Computed values

1. Ti$_2$HfS$_6$ (R$\bar{3}$), on the lattice of HfZr2S6: HSE06+D3 (remark: without LO-TO splitting) maximum zone-center phonon frequency (no LO-TO splitting) 333 cm^-1
2. ZnBi$_2$Ba$_3$O$_9$ (P$\bar{3}$m1): r²SCAN (remark: has imaginary modes; without LO-TO splitting) maximum zone-center phonon frequency (no LO-TO splitting) 622 cm^-1
3. Ag$_2$Pt$_5$Zr (I4/mmm): MACE-MPA-0 (machine-learned potential) (remark: without LO-TO splitting) maximum zone-center phonon frequency (no LO-TO splitting) 184 cm^-1
4. MgZnIn (P-62m): PBEsol (remark: without LO-TO splitting) maximum zone-center phonon frequency (no LO-TO splitting) 204 cm^-1
5. ordered PbGe$_{0.25}$Sn$_{0.75}$ (Amm2): LDA (remark: without LO-TO splitting) maximum zone-center phonon frequency (no LO-TO splitting) 197 cm^-1
6. LaMnGe (P4/nmm): HSE06 (remark: doubtful; without LO-TO splitting) maximum zone-center phonon frequency (no LO-TO splitting) 191 cm^-1
7. β-bismuth monoiodide (C2/m): r2SCAN+rVV10 (remark: without LO-TO splitting) maximum zone-center phonon frequency (no LO-TO splitting) 132 cm^-1 [expt.: highest zone-centre phonon 115 cm⁻¹ (polarised Raman at room temperature)]
8. ordered PbS$_{0.5}$Se$_{0.5}$ (I4$_1$/amd): PBEsol (remark: without LO-TO splitting) maximum zone-center phonon frequency (no LO-TO splitting) 178 cm^-1
9. PtRh$_2$Hf (P4/mmm): r²SCAN (remark: without LO-TO splitting) maximum zone-center phonon frequency (no LO-TO splitting) 208 cm^-1
10. BaTiF6 (Cmme): r²SCAN (remark: without LO-TO splitting) maximum zone-center phonon frequency (no LO-TO splitting) 581 cm^-1
11. Sn2GeS4 (Cm): r2SCAN+rVV10 (remark: has imaginary modes; without LO-TO splitting) maximum zone-center phonon frequency (no LO-TO splitting) 409 cm^-1
12. LiUO$_2$(PO$_4$)·4H$_2$O (P4/n): r2SCAN+rVV10 (remark: without LO-TO splitting) maximum zone-center phonon frequency (no LO-TO splitting) 3546 cm^-1
13. RuO2 (P42/mnm): PET-OMat, harmonic, on a structure that the potential relaxed and DFT didn't (remark: without LO-TO splitting) maximum zone-center phonon frequency (no LO-TO splitting) 668 cm^-1 [expt.: highest zone-centre phonon 716 cm⁻¹ (rutile, single crystal, B2g, highest of Raman-active modes only, Raman scattering)]
14. Bi$_3$Au$_4$Sb (I4/mmm): PET-OMat-S (machine-learned potential) (remark: without LO-TO splitting) maximum zone-center phonon frequency (no LO-TO splitting) 111 cm^-1
15. InCuAu$_2$ (P4/mmm): PBEsol (remark: without LO-TO splitting) maximum zone-center phonon frequency (no LO-TO splitting) 163 cm^-1
16. Au$_2$CuLa (I4/mmm): PBEsol (remark: without LO-TO splitting) maximum zone-center phonon frequency (no LO-TO splitting) 138 cm^-1
17. SO3 (P21/c), +4.5% shear strain between [001] and [010]: rVV10 (remark: without LO-TO splitting) maximum zone-center phonon frequency (no LO-TO splitting) 1430 cm^-1
18. Br4LiNaSr (Cm), at p = 2 GPa: r²SCAN (remark: without LO-TO splitting) maximum zone-center phonon frequency (no LO-TO splitting) 274 cm^-1
19. Sc$_2$BaF$_8$ (C2/m): r²SCAN (remark: without LO-TO splitting) maximum zone-center phonon frequency (no LO-TO splitting) 486 cm^-1
20. RhScLa (P4/nmm): PET-MAD-S 1.6 (machine-learned potential) (remark: doubtful: it relaxed to a cell whose proportions differ from the given one's by over 8%; without LO-TO splitting) maximum zone-center phonon frequency (no LO-TO splitting) 236 cm^-1
21. InYSTe (R3m): optPBE-vdW (remark: without LO-TO splitting) maximum zone-center phonon frequency (no LO-TO splitting) 212 cm^-1
22. U$_2$N$_2$Te (P$\bar{3}$m1): MACE-MPA-0 (machine-learned potential) (remark: without LO-TO splitting) maximum zone-center phonon frequency (no LO-TO splitting) 358 cm^-1
23. W4Nb3 (I4/mmm): HSE06 (remark: without LO-TO splitting) maximum zone-center phonon frequency (no LO-TO splitting) 269 cm^-1
24. Ga$_4$BAs$_5$ (I$\bar{4}$m2), -1% uniaxial strain along [100]: r²SCAN (remark: without LO-TO splitting) maximum zone-center phonon frequency (no LO-TO splitting) 579 cm^-1
25. SnPo (F$\bar{4}$3m): PBEsol (remark: without LO-TO splitting) maximum zone-center phonon frequency (no LO-TO splitting) 102 cm^-1
26. Bi$_2$Sr$_5$O$_2$ (P4/mmm): r2SCAN+rVV10 (remark: without LO-TO splitting) maximum zone-center phonon frequency (no LO-TO splitting) 398 cm^-1
27. Sr$_7$SnB$_6$O$_{18}$ (R$\bar{3}$): r²SCAN (remark: without LO-TO splitting) maximum zone-center phonon frequency (no LO-TO splitting) 1351 cm^-1
28. Al (aluminum) (P6/mmm): PBEsol (remark: without LO-TO splitting) maximum zone-center phonon frequency (no LO-TO splitting) 318 cm^-1
29. SrMn2Sb2 (P-3m1), +2% biaxial strain in the (0001) plane, other dimensions held: HSE06 (remark: not the ground state; doubtful: it relaxed to a cell whose proportions differ from the given one's by over 8%; without LO-TO splitting) maximum zone-center phonon frequency (no LO-TO splitting) 173 cm^-1
30. Al$_3$CuTi$_2$ (Pm): PET-OMat-S (machine-learned potential) (remark: without LO-TO splitting) maximum zone-center phonon frequency (no LO-TO splitting) 359 cm^-1
31. Al$_4$InN$_2$P$_3$ (R3m), +3% biaxial strain in the (10-10) plane, other dimensions held: r²SCAN (remark: without LO-TO splitting) maximum zone-center phonon frequency (no LO-TO splitting) 678 cm^-1
32. AgAlS$_2$ (silver aluminum disulfide) (P3m1): HSE06 (remark: without LO-TO splitting) maximum zone-center phonon frequency (no LO-TO splitting) 448 cm^-1